First-principles data

| crystal | space group | method | compression modulus [GPa] | lab value |
|---|---|---|---|---|
| MnFeRuGe | F-43m | r²SCAN | 161 | - |
| rock-salt CrN | Fm-3m | MS2 | 272 | bulk modulus = 257 GPa (powder, 300 K, synchrotron X-ray diffraction in a large-volume press) |
| In-Bi compound In5Bi | R32, rhombohedral | GGA-PBEsol | 44 | - |
| Ca3Mn2O7 | Cmc21 | r²SCAN+U | 165 | - |
| CsSc9Se12 (cesium scandium selenide) | P31m, trigonal | r²SCAN | 32 | - |
| Na4BaSi2Se6 | C2 | r²SCAN+rVV10 | 28 | - |
| V2FeSi (vanadium iron silicide) | Ama2, orthorhombic | r²SCAN | 177 | - |
| BeHgGeS4 | I-4, tetragonal | HISS | 55 | - |
| La2RhSn8 | P4/mmm | r²SCAN | 68 | - |
| PbBiAsSe5 | P-1, triclinic | HSE | 14 | - |
| Zr6Tc5Au | Immm | r²SCAN | 175 | - |
| Ca3FeAlZr2SiO12 | I-42d | r²SCAN+U | 133 | - |
| CaIrSi2P | I4mm, tetragonal | GGA-PBEsol | 121 | - |
| rhombohedral Bi | R-3m | PBE0 | 31 | bulk modulus = 30.973 GPa (298 K, isothermal) |
| Sr3AlN3 (strontium aluminum nitride) | P6_3/m, hexagonal | r²SCAN | 63 | - |
| LaPt5As | P4/mmm | r²SCAN | 170 | - |
| Y-Zr-Zn compound Y5ZrZn4 | P4/mmm, tetragonal | r²SCAN | 62 | - |
| ZnRh2Se4 (zinc rhodium selenide) | C2/m, monoclinic | SevenNet-l3i5 (machine-learned potential) | 65 | - |
| C8H22Al2F2N2O8P2 | P-1, triclinic | r²SCAN+rVV10 | 20 | - |
| EuCo2(AsO4)2 | R-3, rhombohedral | r²SCAN+U | 76 | - |
| ZnAl4S7 | Pmn21 | r²SCAN+rVV10 | 29 | - |
| Sr2YF8 (strontium yttrium fluoride) | P-1, triclinic | r²SCAN | 58 | - |
| LuRuGe (lutetium ruthenium germanide) | Pnma, orthorhombic | r²SCAN | 143 | - |
| Ba2Y3Te6 (barium yttrium telluride) | C2/m, monoclinic | r²SCAN+rVV10 | 38 | - |
| BaZrP2 (barium zirconium phosphide) | R-3m, rhombohedral | r²SCAN+rVV10 | 77 | - |
| Ni2P5O16 | P2/c, monoclinic | r²SCAN+U | 46 | - |
| AgScSe2 | P212121 | r²SCAN | 64 | - |
| La2FeIr4Ge3 | P-4m2 | r²SCAN | 161 | - |
| Zr-Ir-Pd compound Zr2IrPd | P2_1/m, monoclinic | r²SCAN | 165 | - |
| SrReF6 (strontium rhenium fluoride) | Fm-3m, cubic | SevenNet-0+D3(BJ) (machine-learned potential) | 62 | - |
| Ba-In-Sn compound BaIn4Sn3 | P4/mmm, tetragonal | r²SCAN | 40 | - |
| ZrNbP (zirconium niobium phosphide) | Pnma, orthorhombic | r²SCAN | 180 | - |